First-principles data

Na2Er2B2TeO10 (P21/c), at 300 K by DFT (r2SCAN) → upper cut-off frequency enclosing 50% of the integrated spectral thermal conductivity κ(ω) for 100 nm grains 65 cm^-1, upper cut-off frequency enclosing 90% of the integrated spectral thermal conductivity κ(ω) for 100 nm grains 194 cm^-1
rhombohedral GaInSe2 (R3m) by TASK → average DOS within approximately ±0.2 eV of the Fermi level 0.213 states/eV per atom, mean Fermi velocity ⟨vF⟩ 6.382 10⁵ m/s
trigonal CaBaSiO4 (P3) by an estimate of Ce³⁺'s light (r²SCAN+U ΔSCF and a learned potential's force constants, scaled to measurement) (remark: in a strongly distorted host) → estimated Ce³⁺ 5d–4f photoluminescence (PL) energy 2.98 eV
non-crystalline C-B-H (25 at.% B and 14 at.% H, balance C, 2.478 g/cc) by r²SCAN+rVV10 (remark: a learned potential made the glass) → harmonic specific heat at 500 K 1.49 kJ/(kg K), harmonic specific heat at 600 K 1.68 kJ/(kg K)
Ba3Ti2O7 (Fmm2), interstitial O, in the growth that favours it most by r²SCAN with HSE06 band edges → formation energy in the 0 charge state with the Fermi level at the valence band maximum 2.04 eV, formation energy in the -1 charge state with the Fermi level at the valence band maximum 4.62 eV, formation energy in the -2 charge state with the Fermi level at the valence band maximum 6.66 eV
tetragonal GaPd4Ba2Ge3 (P-4m2) by DFT (r2SCAN) → unscreened intraband plasma energy 4.20 eV, lowest unscreened intraband plasma energy over electric-field directions 3.11 eV, lowest plasmon frequency 12.11 eV, localised surface plasmon Q factor (−ε1/ε2) for 633 nm light 0.84, total solar absorptance of an opaque surface 35 %, visible transmittance T_vis at a film thickness of 10 nm 40 %
hexagonal La2O2S (P-3m1), at 300 K by DFT (r2SCAN) → median mean free path of heat carriers 74 nm, median phonon group velocity (heat-carrying modes) 2.8 km/s, median lifetime of heat-carrying phonons 25 ps
hexagonal V2Hf3Ge3 (P6_3/mcm) by DFT (r2SCAN) → Hf 5d electron count per atom (filled states) 3.2, barycentre of the filled part of the Hf 5d band referenced to the Fermi energy -2.45 eV, V 3d electron count per atom (filled states) 3.9, barycentre of the filled part of the V 3d band referenced to the Fermi energy -1.79 eV, Ge 4s electron count per atom (filled states) 1.3, barycentre of the filled part of the Ge 4s band referenced to the Fermi energy -9.53 eV
KCuPuCl6 (P-1) by r²SCAN+U+rVV10 → K 3p electron count per atom (filled states) 6.0, barycentre of the filled part of the K 3p band referenced to the Fermi energy -12.88 eV, Cu 3d electron count per atom (filled states) 9.7, barycentre of the filled part of the Cu 3d band referenced to the Fermi energy -2.38 eV, Pu 6d electron count per atom (filled states) 2.1, Pu 5f electron count per atom (filled states) 5.0
orthorhombic In3Zn2La3 (Cmcm) by DFT (r2SCAN) → shear modulus of elasticity 35.2 GPa, elastic modulus 86.9 GPa, transverse contraction ratio 0.23, density 6.82 g cm⁻³, bulk modulus under hydrostatic loading 54.1 GPa, universal anisotropic index 0.21
hexagonal Al3MnTi2 (P6_3/mmc) by DFT (r2SCAN) → volume 16 Å^3/atom
Sc4InS2 (Cmcm) by DFT (r2SCAN) → temperature coefficient of resistance (TCR) at 300 K 0.37 % per K, electrical resistivity at 77 K 9.6 μΩ-cm, 300 K resistivity of a 8 nm line along the most conductive of the three axes 53 μΩ-cm, current-weighted electron mean free path at 300 K 3.5 nm, transport relaxation time τtr (Drude model, 300 K) 10 fs, Wiedemann–Franz estimate of κe at T = 300 K 12 W m-1 K-1